DFT results

Compound, Symmetry, Case, Functional, Remark, Effective mass of electrons [mₑ], experiment
BN, P-6m2, -, GFN1-xTB (tight binding), doubtful, 1.53, -
Al3P2As, "I-4m2, No. 119", on the lattice of Ga3P2As, DFT-r2SCAN, doubtful, 0.32, -
wurtzite zinc oxide, -, "+2% biaxial strain in the (0001) plane, other dimensions held", AM05, -, 0.14, unstrained ZnO (P63mc): electron mass = 0.24 mₑ
3C-silicon carbide, -, +1% uniaxial strain along [110], DFT (LDA), -, 0.29, "unstrained SiC (zincblende, F-43m): electron mass = 0.31 m_e"
RaPoO3, "R3c, No. 161", -, DFT-r2SCAN, -, 0.67, -
Ga2AlPAs2, "I-4m2, No. 119", -, DFT-PBEsol, -, 0.08, -
wurtzite zinc sulphide, "P6_3mc, No. 186", -3% biaxial strain in the (11-20) plane, DFT (LDA), -, 0.17, unstrained ZnS (P63mc): electron mass = 0.28 m_e (experimental value quoted from Madelung's 1992 compilation)
Li2ThAs2, P-3m1, -, DFT-r2SCAN, -, 0.69, -
Si2N2O, Cmc21, -, DFT-PBEsol, -, 0.46, -
bismuth niobate (BiNbO4), "C2/c, No. 15", -, DFT-r2SCAN, -, 1.39, -
BaSrZr2O6, I-42m, -, DFT-r2SCAN, -, 0.71, -
Be3Zn3S4Se2, "Cm, No. 8", +0.5% uniaxial strain along [001], DFT-PBE, -, 0.22, -
NaInO2, R-3m, "-2.25% uniaxial strain along [0001], other dimensions held", GLLB-SC, -, 0.37, -
rock-salt CaS, Fm-3m, at 3 GPa, DFT (LDA), -, 0.35, -
zinc blende ZnSe, "F-43m, No. 216", +2% uniaxial strain along [001], rSCAN, -, 0.12, unstrained ZnSe (F-43m): electron mass = 0.17 m_e
BaSrHfSnO6, "Pmmm, No. 47", -1.6% uniaxial strain along [010], DFT-PBEsol, -, 0.35, -
GeSb2Se4, R3m, -, DFT (LDA), doubtful: the gap is so narrow that the bands may be inverted, 0.14, -
Ga3AlN4, "I-42m, No. 121", -, PBEsol+D3(BJ), -, 0.22, -
Mo2TeS3, "P3m1, No. 156", -, r²SCAN+D4, -, 0.62, -
Cd2SSe, "P-4m2, No. 115", -, RPBE, -, 0.11, -
beta-Mg3As2, P-3m1, -, r²SCAN+rVV10, -, 0.32, -
T2-MgAl2C2, -, at 8 GPa, DFT-PBEsol, -, 0.35, -
Pb4SnSe5, "R-3m, No. 166", -, DFT-PBE, doubtful: the gap is so narrow that the bands may be inverted, 0.11, -
rock-salt CsF, Fm-3m, at 2 GPa, DFT (LDA), -, 1.01, -